First-principles data

We ran HSE on valence-band holes in Pr2O2Te (praseodymium oxytelluride) (No. 139) and found that its S (900 K, doping 1e+18 cm⁻³) is 753 μV K⁻¹, its S (900 K, doping 1e+19 cm⁻³) is 555 μV K⁻¹, its S (900 K, doping 1e+20 cm⁻³) is 357 μV K⁻¹ and its S (900 K, doping 1e+21 cm⁻³) is 166 μV K⁻¹. When the MgGeP2(001)/KZnF3(100) interface is calculated with r2SCAN+rVV10 with HSE06 band edges, the valence-band offset (film minus the substrate) is 3.27 eV and the conduction-band offset (film minus the substrate) is -1.03 eV. When Cu8O11 (No. 43) is calculated with r²SCAN, the shear modulus μ is 52 GPa and the tensile modulus is 136 GPa. We ran r²SCAN on AuSrP (No. 194) and found that its shortest Au–P bond length is 2.51 Å and its shortest Sr–Au bond length is 3.29 Å. We ran r2SCAN+rVV10 on GaCuBrCl3 (No. 1) (at 300 K) and found that its phonon thermal conductivity along the a axis is 0.63 W m⁻¹ K⁻¹, its b-axis lattice thermal conductivity is 0.63 W m⁻¹ K⁻¹ and its lattice thermal conductivity along the c axis is 0.96 W m⁻¹ K⁻¹. We ran r²SCAN on MnCaAs2 (No. 129) and found that its CIE 1976 lightness is 67, its CIELAB red-green coordinate a* is 3, its CIELAB yellow-blue coordinate b* is 4 and its chroma in the CIE L*a*b* colour space is 5. When Bi2Ba3O (No. 55) is calculated with r2SCAN shifted to the HSE06 gap + spin-orbit coupling, the theoretical absorption onset energy minus bandgap is 0.18 eV, the direct absorption onset at α = 10 μm⁻¹ is 1.34 eV, the 589 nm absorption coefficient due to k-conserving transitions is 20 per μm and the ideal solar cell efficiency for a 0.5 μm thick absorber with direct absorption only is 9.6 %. When hexagonal nickel sulphide is calculated with r2SCAN+rVV10, the shear modulus μ is 53 GPa and the tensile modulus is 138 GPa. We ran r²SCAN on CuLaSi (No. 194) and found that its interband imaginary permittivity ε″ at 3 eV is 12 and its interband imaginary permittivity ε″ at 5 eV is 9.3. We ran r2SCAN+U on PuMnCeO6 (No. 102) and found that its effective mass of electrons is 36.00 m₀. Experimentally, U2SiO8·2H2O (Fddd) has a density of 5.088 g/cm³ (soddyite, from X-ray cell) and a formation enthalpy of -4045 kJ/mol for U2SiH4O10 (at 298 K, by oxide melt solution calorimetry). When U2SiO8·2H2O (Fddd) is calculated with r²SCAN, the energy above hull (E_hull) is 4 meV atom⁻¹, the cohesive energy per atom is 5.56 eV atom⁻¹, the theoretical density is 5.13 g/cm^3 and the formation energy with SOC is -2.435 eV atom⁻¹. When InZn2PN4 (No. 31) is calculated with r²SCAN, the rms deviation of indium atoms from their equilibrium positions along one axis at 0 K is 3.3 pm and the rms deviation of indium atoms from their equilibrium positions along one axis at 300 K is 6.6 pm. When W2GdRbO8 (No. 15) is calculated with r²SCAN, the hole eff. mass (13° from c) is 3.2 m₀, the effective mass of holes at 13° to the bc-plane normal is 6.6 m₀ and the effective hole mass parallel to b is 32 m₀. When PdPbAg2Br8 (No. 10) is calculated with r2SCAN+rVV10, the shortest Pd–Br bond length is 2.52 Å, the shortest Ag–Br bond length is 2.77 Å and the shortest Pb–Br bond length is 2.92 Å. We ran r2SCAN+U on Mo8Sc7PrBa16O48 (No. 69) (remark: 4f moments left out; the magnetic order is undecided) and found that its magnetic moment per atom is 0.05 Bohr magnetons per atom. We ran HSE06 + spin-orbit coupling on conduction-band electrons in HgCu2GeTeS3 (No. 8) and found that its S (300 K, doping 1e+18 cm⁻³) is -234 μV K⁻¹, its S (300 K, doping 1e+19 cm⁻³) is -88 μV K⁻¹ and its S (300 K, doping 1e+20 cm⁻³) is -44 μV K⁻¹. We ran HSE on CeN3H9Cl3 (No. 2) and found that its theoretical energy gap is 4.77 eV. When AlNd2Ge6(1 1 0) surface (No. 12) (Ge-terminated, with Nd beneath) is calculated with r²SCAN, the WF is 3.75 eV. When the (010) surface of SrCa3Te4 (Cmmm) (ending in SrCaTe2 over Ca2Te2, from the bulk band edges) is calculated with r2SCAN+rVV10, the CBM depth below vacuum is 2.64 eV. We ran r²SCAN on cotunnite-type strontium dihydride and found that its electron Fröhlich coupling constant is 1.68, its conduction-band polaron binding energy is 203 meV, its Fröhlich coupling constant α for holes is 3.24, its h⁺ polaron binding energy is 401 meV and its mean polar LO phonon energy is 118 meV. We ran r²SCAN on Na2DyMoO8P (No. 73) and found that its electron occupation of the 5d subshell per dysprosium atom is 1.2, its Dy 5d-band center vs. VBM (occupied states) is -2.91 eV, its electron occupation of the 4d subshell per molybdenum atom is 3.4, its Mo 4d-band center vs. VBM (occupied states) is -3.23 eV, its electron occupation of the 3p subshell per phosphorus atom is 1.0 and its P 3p-band center vs. VBM (occupied states) is -4.67 eV. When the 237Np Mössbauer parameters of Np2AgLiO2Te2 (No. 115) is calculated with r²SCAN, the Np IS vs. NpAl2 is 26 mm/s. When Ag2CaSrAsP (No. 164) (2 + 2 superlattice) is calculated with r²SCAN, the effective mass of electrons is 0.04 m₀. When NiB2F8 (No. 15) is calculated with r2SCAN+U+rVV10, the C44 is 10.5 GPa, the C55 is 19.3 GPa, the C66 is 7.4 GPa, the C15 is -16.6 GPa, the C25 is -1.9 GPa and the C35 is -4.8 GPa. We ran r²SCAN on ZnTeO4 (No. 13) (on the lattice of ZnWO4) (remark: doubtful: two programs disagree under PBEsol) and found that its theoretical minimum vertical band gap is 1.841 eV. When Ni2BiYO6 (No. 146) is calculated with r2SCAN+U, the spontaneous polarization is 87.4 μC cm⁻², the upper bound on the polarization switching barrier is 221 meV atom⁻¹, the upper limit on the depth of the polar energy well is 69.7 meV atom⁻¹, the upper limit of the intrinsic coercive field is 115 MV/cm and the energy of the nonpolar reference structure relative to the polar phase is 69.7 meV atom⁻¹. When S on P's site in NaP15 (P-1) (site 2i at 0.11 0.91 0.35) is calculated with r2SCAN+rVV10 with HSE06 band edges, the ZPL position for hole capture by a center of charge 0 is 1.52 eV and the mean phonon energy of the q → q + 1 hole-capture transition with q = 0 is 21 meV. We ran r²SCAN on FeY5 (No. 12) and found that its plasma frequency ω_p is 2.02 eV, its v_F,rms is 2.43 ×10⁵ m/s, its figure of merit ρ_0λ is 30.6 ×10⁻¹⁶ Ω m², its plasma frequency along the direction where it is lowest is 1.44 eV, its largest intraband plasma frequency is 2.43 eV and its resistivity × MFP along the best axis is 21.6 ×10⁻¹⁶ Ω m². When C18H12Br2O2 (No. 4) is calculated with r2SCAN+rVV10, the m*_DOS (electrons) is 3.2 m₀, the N_C (300 K) is 1.5e+20 per cm³, the energy separation to the next conduction band is 0.00 eV, the m_h* is 7.0 m₀, the DOS effective mass m*_DOS (holes) is 7.2 m₀ and the effective density of states in the valence band at 300 K is 4.8e+20 per cm³. When C38H40Cl6N6O2S2 (P-1) (at 0.5 GPa) is calculated with r2SCAN+D3(BJ), the directional harmonic mean hole mass ⟨1/m_h*⟩⁻¹ is 0.898 m₀. When B5PAs4 (No. 160) is calculated with r2SCAN-L, the effective mass of electrons is 0.32 m₀. We ran r²SCAN on Ni6La12Sb (No. 204) and found that its V/N is 28.3 Å3/atom.